First-principles data

Y5MgIn3 [P63/mcm, #193] by DFT (r2SCAN) -> energy above hull 9 meV/atom, cohesive energy 3.78 eV/atom, states at Fermi level 0.56 per eV per atom, unenhanced Sommerfeld coefficient 11.88 mJ/(mol K²), density 5.44 g/cm³
hexagonal close-packed elemental barium (Ba), initial structure: hcp by PET-OMAD-S (machine-learned potential) -> lowest optical phonon at the zone centre (negative if imaginary) 26.26 cm⁻¹, mean linear thermal expansion coefficient at 300 K 22.24 10⁻⁶/K, thermal expansion coefficient across the c axis at 300 K 24.55 10⁻⁶/K, thermal expansion coefficient along the c axis at 300 K 17.61 10⁻⁶/K, mean Grüneisen parameter at 300 K 0.624, heat capacity at constant pressure at 300 K 25.14 J/(mol K) [experimental value: heat capacity 26.4 J/(mol K) (II, 298 K); Ba (Im-3m): linear thermal expansion coefficient 20.6 10⁻⁶/K (298 K, CRC Handbook value), linear thermal expansion coefficient 19 10⁻⁶/K (mean, mostly over 0-100 C); Ba (bcc, Im-3m): linear thermal expansion coefficient 18.4 10⁻⁶/K (293 K), Grüneisen parameter 0.9]
Hf4InSnB2 [P-6m2, #187] by DFT (r2SCAN) -> energy above hull 69 meV/atom, cohesive energy 6.01 eV/atom, states at Fermi level 0.39 per eV per atom, unenhanced Sommerfeld coefficient 7.28 mJ/(mol K²), density 10.69 g/cm³, formation energy with spin-orbit coupling -0.577 eV/atom
Ag2ScAlO4 [P-3m1, #164] by DFT (r2SCAN) -> isochoric heat capacity (50 K) 30.4 J/(mol K), isochoric heat capacity (100 K) 64.8 J/(mol K), isochoric heat capacity (200 K) 122.4 J/(mol K), isochoric heat capacity (298 K) 154.4 J/(mol K), isochoric heat capacity (600 K) 186.4 J/(mol K), isochoric heat capacity (1000 K) 194.4 J/(mol K)